DFT results

[LAK] monoclinic CdSnO3 (#12), (001) slab, 14.1 Å film: calculated lowest direct band-gap energy E_dir = 1.520 eV; vs observed: bulk CdSnO3 (Pnma): band gap 3.0 eV (powder)
[PBEsol] wurtzite BeTe (P63mc): compression modulus = 61 GPa; vs observed: BeTe (F-43m): bulk modulus 66.8 GPa
[PBEsol] cubic Mg3ZnS4 (#215): ρ_calc = 2.552 g cm⁻³, mean nearest-neighbour (NN) spacing = 2.380 angstrom, lattice parameter along the a axis = 5.577 angstrom, Zn–neighbour distance averaged over the 4 closest atoms = 2.346 angstrom, Mg–neighbour distance averaged over the 4 closest atoms = 2.439 angstrom
[PBEsol] tetragonal Al3Ag (#123): mean atomic volume = 16.3 Å^3/atom
[r²SCAN+U] Fr2CdNiF6 (R-3m): mean atomic volume = 17.7 Å^3/atom
[PBE+D2] Sc3NTe3 (P-62m): density of states within about 0.4 eV of the Fermi energy = 0.156 states/eV per atom
[PBEsol] trigonal BaGaGeH (#156): G_VRH = 39.19 GPa, E_VRH = 93.05 GPa, C11 = 123.3 GPa, C12 = 22.60 GPa, C13 = 27.24 GPa
[r²SCAN+D4] monoclinic LiCd2BrCl4 (#8): static k value = 8.4
[PBEsol] tetragonal WMo5Pt2 (#115): mean atomic volume = 15.3 Å^3/atom
[r2SCAN] cubic CuI (#216): net magnetic moment μ = 0.00 μB/atom
[PBEsol] alpha-GeTe: C33 = 56.82 GPa, C44 = 41.53 GPa, Poisson's ratio (Hill) = 0.198, isotropic aggregate VP = 3.740 km s⁻¹, transverse sound velocity vt of the polycrystalline aggregate = 2.296 km s⁻¹, elastic-constant Debye temperature TD = 254.2 K; vs observed: Poisson's ratio 0.27 (resonant ultrasound spectroscopy at room temperature), longitudinal speed of sound 3437 m/s, transverse speed of sound 1.8 km/s (polycrystal, resonant ultrasound spectroscopy), Debye temperature 166 K (calorimetric, from liquid-helium-range heat capacity)
[PBEsol] hexagonal LiBaBi (#189), (10-10) slab, 7.3 Å film (remark: doubtful: it includes the strain energy of another functional's geometry): surface energy per unit area = 0.61 J/m^2
[GFN1-xTB (tight binding)] monoclinic Al6P2As3Sb (#8), +0.8% uniaxial strain along [001] (remark: without LO-TO splitting): highest optical phonon frequency at Γ = 402 cm^-1
[r2SCAN] tetragonal CsLiSnAs2 (#119): mean atomic volume = 28.5 Å^3/atom
[r²SCAN+rVV10] OsSBr9 (P1): E_form = -0.11 eV atom⁻¹
[r2SCAN] tetragonal Na2CaO (#129): mean atomic volume = 24.0 Å^3/atom
[PBE] rhombohedral NaTiS2 (#166): density of states within about 0.2 eV of the Fermi energy = 0.664 states/eV per atom, average band velocity magnitude at EF = 2.906 10⁵ m/s
[r2SCAN] triclinic Mg3Hf2Ta2S8 (#1): ρ_calc = 6.64 g cm⁻³, cohesive energy of the solid = 5.30 eV atom⁻¹
[HSE06] tetragonal Li2CuGaSb2 (#115): E_form = -0.42 eV atom⁻¹
[PET-OMAD-S (machine-learned potential)] rhombohedral Ti2N (#166): lowest ω_opt(Γ) (< 0 if imaginary) = 235.7 cm^-1
[r²SCAN with spin-orbit coupling] K2Sn2BiAs (Pmn21): r²SCAN spin-splitting energy ΔE at the VBM = 180 meV, r2SCAN share of the spin texture along one axis near the VBM = 99 %, overall weight of one spin axis in the VB-edge spin texture with the r2SCAN meta-GGA = 90 %, conduction-band-edge spin splitting calculated with r²SCAN = 68 meV
[HSE06] α-quartz-type GaAsO4: calculated band gap = 5.44 eV
[r²SCAN+rVV10] rock-salt PbTe, temperature: 300: κL along c at 300 K (r2SCAN-BTE) = 1.77 W/m·K; vs observed: thermal conductivity 2 W/(m K) (300 K)
[r2SCAN] monoclinic CaCu(CO3)2 (#14): G = 39 GPa, tensile modulus = 102 GPa